[rVV10] InTe (indium monotelluride) (space group R-3m): mean atomic volume = 37.3 Å³/atom [measured: InTe (Fm-3m): volume 29.22 Å³/atom (diffraction)]